DFT results

(1 0 0)-oriented monoclinic InTe2Se surface in P21/m, TeSe-terminated, with Te beneath; r²SCAN+rVV10; WF: 5.18 eV
(1 1 0)-oriented tetragonal Ru4VSc3 surface in P4/mmm, 10.9 Å film; GGA-PBEsol; density of electronic states g(E) within roughly 0.2 eV on either side of the Fermi level: 0.677 states/eV per atom
cubic Pb3CaSe4 in Pm-3m; r²SCAN+rVV10; shear modulus: 31 GPa; E-modulus: 77 GPa
orthorhombic InAu2 in Cmcm, on the lattice of Li2In; PBEsol+SOC; density of electronic states g(E) within roughly 0.2 eV on either side of the Fermi level: 0.267 states/eV per atom
tetragonal Hf3Ba4O10 in I4/mmm; a photodiode's simulation (drift-diffusion, with HSE06's gap and AMSET on r²SCAN's bands) (remark: for evenly absorbed light, since the calculation absorbs none); PD bandwidth: 0.58 GHz; saturation photocurrent per unit area: 389.4 A/cm²
tetragonal Bi2Sr4O in I4mm; HSE; high-frequency dielectric constant ε∞: 8.01; optical index n: 2.83; birefringence Δn: 0.099; reflectivity below the band gap: 0.228; electronic polarizability: 36.6 Å³ per formula unit
SrBi2O4 in C2/m, Pb on Bi's site, site 4i at 0.42 0 0.73; HSE; trap level Et − Ev (+/−): 1.21 eV; trap depth Ec − Et (+/−): 2.57 eV
hexagonal AlTi2O in P63/mmc, dilute Bi impurity; r²SCAN (remark: it replaces Al; with a chemical potential of -0.72 eV for the replaced atom); enthalpy of solution from the pure element: 0.66 eV
Sr2CuZn in R3m, +1.2% uniaxial strain along [11-20]; GGA-PBEsol; wavenumber of the lowest-lying optical phonon at the Brillouin zone centre (negative if imaginary): 67.31 cm-1
Sc2MoFe3 in P63/mmc, double counting: fixed, bands: r2scan, kelvin: 600; r²SCAN+DMFT at 600 K with a fixed double counting; magnetic-ion character at the poorer band edge in DMFT, set to 0 if gapless or if a wide band determines the gap: 0.00 %
ZrAs2 in P4/nmm; r²SCAN; σ_abs/V for a small spherical nanoparticle in water at λ = 400–700 nm: 11 μm²/μm³; σ_abs/V for a small spherical nanoparticle in water at λ = 700–1350 nm: 5.0 μm²/μm³
orthorhombic AlYO3 in Imma; r²SCAN; V/N: 10.1 Å³ per atom; vs observed: AlYO3 (P63/mmc): volume 12.34 Å³/atom (diffraction)
BaV2O6 in P-31m, electrons; HSE06 with spin–orbit coupling; (PF/τ)_max (300 K): 21 ×10¹⁰ W/(m K² s); (PF/τ)_max (600 K): 39 ×10¹⁰ W/(m K² s); (PF/τ)_max (900 K): 52 ×10¹⁰ W/(m K² s)
monoclinic Ga2RuLa8 in C2/m; r²SCAN; color coordinate L*: 83; colour parameter a*: 0.00; b*: -1; chroma C*: 1
rhombohedral NiSnB2O6 in R-3; r²SCAN+U shifted to the HSE06 gap; direct-transition absorption onset at α = 1 × 10⁴ cm⁻¹: 5.69 eV; computed optical absorption onset relative to Eg: 0.61 eV; direct-transition absorption onset at α = 10 × 10⁴ cm⁻¹: 5.93 eV; 589 nm absorption coefficient due to k-conserving transitions: 0.00 per μm; maximum theoretical PV efficiency for a 0.5-micrometer-thick absorber (direct absorption only): 0.0 %
orthorhombic CaN6 in Fddd; HSE; magnetic moment per atom: 0.00 μ_B/atom
2H-VSe2 in P63/mmc; r²SCAN+rVV10; zz component of the V electric-field-gradient tensor in its principal axis system: -5.52 ×10²¹ V/m²; EFG asymmetry (V): 0.00; unsigned quadrupole coupling constant (QCC) of V: 6.94 MHz; highest nuclear quadrupole resonance frequency of vanadium: 1.49 MHz; zz component of the Se electric-field-gradient tensor in its principal axis system: -9.75 ×10²¹ V/m²; EFG asymmetry (Se): 0.00
cubic InCuPtNi in F-43m; r²SCAN; ΔEf: -0.20 eV/atom
Sc2GeTe4 in C2/m, F on Te's site, site 4i at 0.12 0 0.46, in the growth that favours it most; r²SCAN+rVV10 with HSE06 band edges; formation energy at the VBM for charge state +1: 0.98 eV; formation energy at the VBM for charge state 0: 1.78 eV
tetragonal BiMgBaF in P4/nmm; HSE06 with spin–orbit coupling; Seebeck coefficient α at 600 K without doping: -52 μV/K; Seebeck coefficient α at 900 K without doping: -62 μV/K
hexagonal GaP, +4.5% shear strain between [1-100] and [0001]; GGA-PBEsol; directionally averaged hole effective mass (harmonic mean): 0.259 mₑ; strain energy per atom: 5.401 meV per atom; τ: 1.916 GPa; vs observed: unstrained GaP (F-43m): hole mass 0.5 m_e (mean value)
NbSe2Br2 in C2/m; r²SCAN+rVV10; rms atomic displacement of niobium per Cartesian direction at 298 K: 0.092 Å; rms atomic displacement of selenium per Cartesian direction at 298 K: 0.117 Å; rms atomic displacement of bromine per Cartesian direction at 298 K: 0.112 Å
cubic Cu4CoNb in F-43m, on the lattice of NbIrCu4; GGA-PBEsol; bulk elastic modulus: 166 GPa
tungstenite (WS2) in P63/mmc; BEEF-vdW; V/N: 19.6 Å³ per atom; vs observed: volume 17.68 Å³/atom (diffraction)